alpha-cristobalite SiO2 in P41212, (100) surface, 5.0 Å film; non-SCC DFTB (tight binding); surface energy 0.88 J/m² [measured: SiO2 (amorphous): mean surface energy 0.27 J/m² (surface enthalpy)]
trigonal Li₂CeN₂ in P3̄m1; HSE; calculated band gap 2.71 eV
L12 MgAg₃ in Pm3̄m; GGA-PBE; lowest optical phonon at the zone centre (negative if imaginary) 96.02 cm⁻¹
zinc-blende AlP in F-43m; PET-OMAD-S (machine-learned potential); shear modulus (Hill average) 42.90 GPa; Young's modulus (Hill average) 109.7 GPa; elastic constant C11 121.2 GPa; elastic constant C12 63.56 GPa; elastic constant C44 56.00 GPa; Poisson's ratio (Hill average) 0.279
tetragonal Mn₂Rh₄PtAlB₂ in P4/mbm, non-spin-polarized; r²SCAN; formation energy -0.10 eV per atom
monoclinic KFeTe₂ in C2/m; r²SCAN; calculated band gap 0.77 eV
trigonal ZnSiN₂ in P3m1, +2% (0001) biaxial strain, out-of-plane dimension fixed; PBE+D3(BJ); mean electron effective mass 0.25 electron masses
normal spinel MgAl₂O₄; AM05 (remark: doubtful: it includes the strain energy of another functional's geometry); formation energy -2.97 eV per atom [measured: formation enthalpy -549.5 kcal/mol (spinel, 298.15 K, activity-corrected Al-Mg melt equilibrium)]
tetragonal Cs₂Co₂Te₂Cl in I4/mmm, double counting: following, kelvin: 600; PBEsol+DMFT at 600 K, paramagnetic; paramagnet's gap by DMFT 0.0 eV; paramagnet's largest lasting local moment along one axis by DMFT 1.9 μB; largest instantaneous local moment along one axis by DMFT 2.02 μB
tetragonal BaCu₂S₂ in I4/mmm; r²SCAN; volume 19.1 Å³ per atom [measured: BaCu2S2 (Pnma): volume 19.67 Å³/atom (diffraction)]
Si7Ge in P-43m; GGA-PBE; shear modulus (Hill average) 61.00 GPa; Young's modulus (Hill average) 147.8 GPa; energy of mixing from Ge and Si in the Fd-3m structure 7.438 meV/atom; Poisson's ratio (Hill average) 0.211; Vickers hardness (empirical estimate) 9.212 GPa; longitudinal speed of sound in a polycrystal 7.874 km/s
cubic LiGa₂Ge in Fm3̄m; r²SCAN; density 5.153 g/cm³; mean distance to the nearest neighbour 2.841 Å; lattice constant a 6.560 Å; mean distance from the Ga site to its 8 nearest neighbours 2.841 Å
Li2PdSb in F-43m; r²SCAN; density 6.30 g/cm³; energy above competing phases -18 meV/atom; cohesive energy 3.15 eV/atom; states at Fermi level 0.31 per eV per atom
cubic K₂Na(BF₄)₃ in P2₁3; r2SCAN+rVV10; lowest optical vibration at Γ -29 cm⁻¹; highest vibration at Γ, with the longitudinal shift 1157 cm⁻¹
tetragonal NaLaHf₂O₆ in P4/mmm, lattice fixed to that of NaLaTi₂O₆; GGA-PBE (remark: doubtful); hole mass (harmonic mean over directions) 0.778 m_e
tetragonal BaSrCl₄ in P4/mmm; GGA-PBEsol; longitudinal speed of sound in a polycrystal 3.963 km/s; transverse speed of sound in a polycrystal 1.995 km/s; elastic Debye temperature 215.6 K
B2 ScAg, under 5 GPa pressure; PET-MAD-S 1.6 (machine-learned potential); volume 18.9 Å³ per atom [measured: ScAg (Pm-3m) at ambient pressure: volume 19.86 Å³/atom (diffraction)]
cubic AgCuAl₂ in Fm3̄m; r²SCAN (remark: without LO-TO splitting); highest zone-center phonon frequency 240 cm⁻¹
tetragonal Sc₂NiIr₅B₂ in P4/mbm; r²SCAN; density 14.26 g/cm³; cohesive energy 6.70 eV/atom; states at Fermi level 0.74 per eV per atom
cubic CaPtH₃ in Pm3̄m; r²SCAN; density 7.71 g/cm³; energy above competing phases 37 meV/atom; cohesive energy 3.57 eV/atom; states at Fermi level 0.13 per eV per atom
Hg2W2O7 in P-1; r²SCAN; formation energy -1.76 eV per atom
InScAl2N4 in R-3m; GGA-PBEsol; formation energy -1.08 eV per atom
2H-NbS₂, 2D slab, 3-layer; PBE+D3(BJ); cleavage energy 0.55 J/m²
tetragonal Ca₃Pd₃H₂ in P4/mmm; r²SCAN; net magnetic moment 0.00 μB per atom